Calculated properties

## Ti₂TaNi₂Al₅ [#127], (100) slab, 8.6 Å slab
HSE06 results
calculated band gap: 0.0 eV

## CdZn3Se2Te2 [Cm], +3.6% biaxial strain in the (001) plane, other dimensions held
revPBE0 results
calculated band gap: 1.9 eV

## TaGa₂ [#65]
optB86b-vdW results
calculated band gap: 0.0 eV

## In₃NP₂ [#156], +1.6% biaxial strain parallel to (0001)
PBEsol+D3(BJ) results
calculated band gap: 0.0 eV

## AgPdBr₄ [#15]
HSE06 results
calculated band gap: 1.0 eV

## La₃Ni₄P₄O₂ [#139]
r²SCAN results
calculated band gap: 0.0 eV
experiment: band gap = 0 eV (a metal, no gap)

## Sn₂PbSiO₈ [#12]
HSE06 results
calculated band gap: 2.0 eV

## Sr₂(VO)₃(SeO₃)₅ [#62], structure from r2SCAN with a Hubbard U correction
TASK results
calculated band gap: 1.8 eV

## Ti₃C₂N [#139], same cell size and shape as Zr₃C₂N
r2SCAN-L results
calculated band gap: 0.0 eV

## RaLaFeO₄ [#107]
r2SCAN+U results
calculated band gap: 2.6 eV

## ZrTiIr [#129]
r²SCAN results
calculated band gap: 0.0 eV

## TaMnPt2 [Pmmm]
r²SCAN results
calculated band gap: 0.0 eV

## Ta7Pd6 [R-3m], on the lattice of Ta7Ni6
HSE12s results
calculated band gap: 0.0 eV

## Cu₂Au₂Se₇ [#2]
HSE06 results
calculated band gap: 0.8 eV

## LiLa₂AsO₆ [#12]
HSE06 results
calculated band gap: 5.4 eV

## K2TlP7 [Cc]
evGW0 results
calculated band gap: 2.7 eV

## ordered ZnS₀.₄Se₀.₄Te₀.₂ [#12]
HSE06 results
calculated band gap: 0.0 eV

## Au₂Cu₃NiGa₂ [#38], same cell size and shape as Au₂Cu₃NiSn₂
r2SCAN+rVV10 results
calculated band gap: 0.0 eV

## Hf₁₂Ti₃₅Si [#38]
r²SCAN results
calculated band gap: 0.0 eV

## chalcopyrite BeGeN₂
DSH results
calculated band gap: 5.1 eV
experiment: BeGeN2 (Pmc21): band gap = 4.9 eV (powder, diffuse reflectance)

## AgNiF₃ [#148]
HSE06 results
calculated band gap: 3.5 eV

## RbNiPaS₃ [#63]
HSE06 results
calculated band gap: 1.5 eV

## As₄SeS₃Br₄ [#8]
rVV10 results
calculated band gap: 1.1 eV

## TiHfCN [Pmm2]
HISS results
calculated band gap: 0.0 eV

## Y₂ScAlO₆ [#14]
HSE06 results
calculated band gap: 6.3 eV

## Ti₈ZnPt₃ [#12]
r²SCAN results
calculated band gap: 0.0 eV

## Cd₂MnTe₃ [#156]
HSE06 results
calculated band gap: 1.9 eV

## Mg₂ZnO₃ [#139], uniaxially strained by -1.2% along [110]
PBEsol+D3(BJ) results
calculated band gap: 2.4 eV

## NaZn₂AlTe₄ [#121]
HSE06 results
calculated band gap: 2.2 eV

## Pt₃Mg [#221]
HSE06 results
calculated band gap: 0.0 eV

## MgAu₃In [#8]
HSE06 results
calculated band gap: 0.0 eV

## SrZnC2O6 [R-3], -0.75% biaxial strain in the (10-10) plane
DD-PBE0 results
calculated band gap: 8.0 eV